Simulation summary

formula & space group & case & method & result & experiment \\
\hline
n = 2 Ruddlesden–Popper Ti$_{2}$Sr$_{3}$O$_{7}$ & - & +0.8% biaxial strain in the (001) plane & MACE-MPA-0 (machine-learned potential) & volume 13.4 Å3/atom & unstrained Ti2Sr3O7 (I4/mmm): volume 12.92 Å³/atom (diffraction) \\
trigonal ScCoNaCl$_{6}$ & P$\bar{3}$1c, No. 163 & - & r2SCAN+U & average Bader charge of Na 0.90 e; average Bader charge of Co 1.29 e; average Bader charge of Sc 2.03 e; average Bader charge of Cl -0.70 e & - \\
YSbO3 & R3m & at 1.5 GPa & SG4 & total (electronic + ionic) dielectric constant 8.8 & - \\
monoclinic In$_{2}$PtLa$_{8}$ & C2/m, No. 12 & - & r2SCAN & Fermi-level DOS including spin-orbit effects 0.84 per eV per atom & - \\